Calculated properties

Formula, Space group, Case, Theory, Remark, Result, observed
trirutile WV₂O₆, -, "chromium-on-tungsten substitution (Cr_W), 1 out of 4", rMS-RPBEl, doubtful: it includes the strain energy of another functional's geometry, substitution energy E_sub -0.32 eV, -
intermetallic YReNi₄, No. 216, -, DFT (r2SCAN), -, magnetic moment per atom 0.67 Bohr magnetons per atom, -
CuC₂N₃, No. 63, cadmium-on-copper substitution (Cd_Cu), r²SCAN+rVV10 with HSE06 band edges, -, (0/+1) thermodynamic transition level above the valence band edge 2.26 eV; (0/+1) thermodynamic transition level below the conduction band edge 1.14 eV; (−1/0) thermodynamic transition level above the valence band edge 2.95 eV; (−1/0) thermodynamic transition level below the conduction band edge 0.45 eV, -
B2 CoFe, -, +1.2% (110) biaxial strain, MEAM (force field), -, atomic volume 11.9 Å³ per atom, unstrained CoFe (Pm-3m): volume = 11.66 Å³/atom (diffraction)
ordered ZnS₀.₂₅Se₀.₇₅, No. 8, -, DFT (r2SCAN), without LO-TO splitting, ω_max(Γ) 300 1/cm, -
AlF₃(101̄4) [R3̄c] on top of CuRhO₂(101̄4) [R3̄m], -, -, r²SCAN+rVV10 with HSE06 band edges, -, ΔE_v (AlF₃ relative to CuRhO₂) -5.02 eV; ΔE_c (AlF₃ relative to CuRhO₂) 3.43 eV, -
La3Co, Pnma, -, DFT-PBEsol, -, incompressibility 39 GPa, -
magnesium yttrium nickel silicide MgYNi₂Si₂, No. 164, -, DFT (r2SCAN), -, intrinsic resistivity at 300 K 20.7 μΩ-cm, -
barium antimonide BaSb, No. 187, -, r²SCAN with spin–orbit coupling, -, valence-band spin splitting 0.00 meV; spin splitting Δ_CB 0.00 meV, -
D019 WIr₃, -, -, DFT (r2SCAN), -, mean onsite force constant of the tungsten atoms 272 N/m; mean onsite force constant of the iridium atoms 279 N/m, -
Sb₂AsSe, No. 12, -, HSE12, -, atomic volume 24.8 Å³ per atom, -
C₃₀H₃₀N₂O₁₆Y₂, No. 2, -, r²SCAN+rVV10 shifted to the HSE06 gap, -, "refractive index (589 nm, 50° from c) 1.72; 589 nm refractive index along an indicatrix axis inclined at 12° to a 1.76; refractive index at 589 nm for light polarized at 21° to b 1.79", -